Calculated properties

wurtzite GaP, +1.6% [11$\bar{2}$0] uniaxial strain
functional: DD-RSH-CAM
calculated direct gap E$_g$,dir: 2.033 eV
experimental value: GaP (P63mc): band gap = 2.19 eV (nanostructure, film, 10 K, photoluminescence excitation)

CaCoF$_6$Ni in #102
functional: r2SCAN+U and HSE06
frequency ω of the strongest infrared-active mode: 406 cm-1
highest infrared intensity among the vibrational modes: 796 km/mol
total infrared intensity: 2178 km/mol
highest polar longitudinal optical phonon frequency: 532 cm-1

C15 Os$_2$Pr, (111)-oriented surface
functional: DFT (r2SCAN)
work function Φ: 2.45 eV

FeGaMn$_2$ in #123
functional: DFT (r2SCAN)
minimum manganese–iron bond distance d$_{min}$: 2.63 Å
minimum manganese–gallium bond distance d$_{min}$: 2.63 Å

CaWO4 in I41/amd
functional: DFT (r2SCAN)
electronic dielectric constant: 3.10
vibrational part of the static dielectric constant: 4.74
RI: 1.76
Δn: 0.069
reflectance in the transparent region below the gap: 0.076
electronic polarisability: 8.86 Å³ per formula unit
experimental value: CaWO4 (I41/a): refractive index = 1.94 (at 420 nm); CaWO4 (scheelite, I41/a): electronic permittivity = 3.65 (in the basal plane), size of the birefringence = 0.016 (at 589 nm, natural)

GaLa$_2$Pd$_4$Sn$_3$ in #115
functional: DFT (r2SCAN)
minimum palladium–gallium bond distance d$_{min}$: 2.62 Å
minimum palladium–tin bond distance d$_{min}$: 2.62 Å
minimum lanthanum–gallium bond distance d$_{min}$: 3.47 Å

BiLa$_2$Sb$_4$ in #115
functional: r2SCAN+rVV10
average Bader volume of La: 23.9 Å3
average Bader volume of Bi: 37.4 Å3
average Bader volume of Sb: 35.4 Å3

Cu$_2$Sc$_5$ in #15
functional: DFT (r2SCAN)
interband contribution to ε$_2$ at 3 eV: 10
interband contribution to ε$_2$ at 5 eV: 5.5

RuPtGa2 in P4/mmm
functional: DFT (r2SCAN)
number of 4d electrons per ruthenium atom in filled states: 7.5
Ru 4d-band center vs. E$_F$ (occupied states): -2.72 eV
number of 5d electrons per platinum atom in filled states: 9.0
Pt 5d-band center vs. E$_F$ (occupied states): -4.39 eV
number of 4s electrons per gallium atom in filled states: 1.0
Ga 4s-band center vs. E$_F$ (occupied states): -8.30 eV

La5Sn in C2/m
functional: DFT (r2SCAN)
absorption cross section per unit volume of a small sphere in water from 400 to 700 nm: 16 μm²/μm³
absorption cross section per unit volume of a small sphere in water from 700 to 1350 nm: 3.8 μm²/μm³

B$_2$C$_2$Mg in #64, vanadium substituting for Mg, Wyckoff position 8d at (0.15, 0, 0)
functional: r2SCAN with HSE06 band edges
zero-phonon line for electron capture in charge state +1: 1.43 eV
d$_{FC}$ (electron capture, initial charge state +1): 0.19 eV
mean phonon energy ħω for electron capture at q = +1: 77 meV
lower bound on the Huang–Rhys factor S for electron capture in charge state +1: 2.4
classical nonradiative multiphonon (NMP) barrier for electron capture in charge state +1: 2.07 eV
PL band maximum ħω_max for radiative capture of a CBM electron in charge state +1: 1.24 eV

MgSe$_4$Zn$_3$ in #215, T = 600 K
functional: DFT (r2SCAN)
median mean free path of heat-carrying phonons: 51 nm
median velocity of the phonons responsible for heat conduction: 2.1 km/s
median τ of heat-carrying phonons: 20 ps

BaGa$_2$Se$_4$ in #66, biaxially strained by +1.5% in the (010) plane
functional: DFT (r2SCAN)
calculated direct gap E$_g$,dir: 2.430 eV

EuCmV$_2$O$_8$ in #119
functional: hybrid DFT (HSE06)
calculated band gap E$_g$: 3.06 eV

O$_4$TeZn in #13, biaxially strained by +1.2% in the (010) plane
functional: MACE-MPA-0 (machine-learned potential)
lowest zone-center optical phonon frequency (negative if imaginary): 88.30 cm-1

Ga$_2$Rh$_3$Ti$_3$ in #160
functional: DFT (r2SCAN)
Fermi-level DOS projected onto Ti 3d orbitals (per eV per Ti atom): 0.18
Fermi-level DOS projected onto Rh 4d orbitals (per eV per Rh atom): 0.15
Fermi-level DOS projected onto Ga 4s orbitals (per eV per Ga atom): 0.003
Fermi-level DOS projected onto Ga 4p orbitals (per eV per Ga atom): 0.070

Ba8Bi4O17 in P1, holes
functional: r2SCAN + spin-orbit coupling
remark: The undoped crystal's own electrons and holes change the coefficient by 10 μV/K or more up to 10¹⁸ per cm³ at 900 K, and the second set's often at heavier doping and lower temperature too. Those values hang on the gap, and on giving electrons and holes the same relaxation time. r2SCAN usually makes a gap too narrow. HSE06 gives these bands a gap of 1.60 eV
maximum PF/τ at 300 K: 4.2 ×10¹⁰ W/(m K² s)
maximum PF/τ at 600 K: 7.6 ×10¹⁰ W/(m K² s)
maximum PF/τ at 900 K: 10 ×10¹⁰ W/(m K² s)

BaLa$_7$Mg$_5$Nb$_3$O$_{24}$ in #1
functional: hybrid DFT (HSE06)
mass density: 6.20 g/cm3
energy above the convex hull of competing phases: 27 meV per atom

CaCdHf$_2$O$_6$ in #148, (0001)-oriented surface
functional: the study of adsorption in HSE06 (starting from r2SCAN's structures)
ΔE_F* (HSE06): 2.34 eV

MgTi2Rh3 in P4/mmm
functional: DFT (r2SCAN)
R(450 nm): 48 %
R(550 nm): 46 %
R(633 nm): 47 %
R(650 nm): 48 %

IrMo in #51, constrained to the NbIr lattice
functional: DFT (LDA)
calculated band gap E$_g$: 0.00 eV

MgMnPt$_2$ in #139
functional: DFT (r2SCAN)
atomic volume: 15.1 A^3/atom

CuTa in #123
functional: OFR2
average DOS within approximately ±0.2 eV of the Fermi level: 0.846 states/eV per atom
⟨v$_F$⟩: 5.108 10⁵ m/s

LaPt2CuGa in I-4m2
functional: DFT (r2SCAN)
g(E$_F$): 0.44 per eV per atom

As$_2$BiCsZn$_4$ in #123, +2% strain along [001], no Poisson relaxation
functional: DFT (r2SCAN)
average DOS within approximately ±0.2 eV of the Fermi level: 0.074 states/eV per atom
energy relative to the unstrained structure: 1.521 meV per atom
uniaxial stress (tension positive): 0.927 GPa

GeSnSr$_2$ in #11
functional: DFT (r2SCAN)
mean ε2 over 800–2500 nm (interband only, no Drude term): 6.2

NiAs-type BiPt, (21$\bar{3}$0)-oriented surface
functional: DFT (r2SCAN)
work function Φ: 4.31 eV

La6SiSe3S2 in C2/m
functional: r2SCAN+rVV10
g(E$_F$): 0.41 per eV per atom

BO$_9$Tb$_3$W in #173
functional: DFT (r2SCAN)
remark: signs depend on the cell's orientation
ionic contribution to the electro-optic coefficient r$_{33}$: 1.52 pm/V
ionic contribution to the electro-optic coefficient r$_{13}$: 0.21 pm/V
ionic contribution to the electro-optic coefficient r$_{41}$: -0.11 pm/V
ionic contribution to the electro-optic coefficient r$_{51}$: -0.04 pm/V

Ba$_4$O$_5$Sr in #166
functional: r2SCAN+rVV10
calculated band gap E$_g$: 2.45 eV

C$_2$Cs$_2$NaO$_6$ in #166
functional: hybrid DFT (HSE06)
calculated band gap in one spin channel: 7.19 eV

Ga$_4$MgMnSe$_8$ in #81, T = 300 K
functional: r2SCAN+rVV10
force from third-order IFCs as % of that from second-order IFCs at classical thermal displacements: 18
percentage share of four-phonon interactions in the scattering of heat-conducting phonons: 8
percentage of lattice thermal conductivity from wave-like tunnelling: 2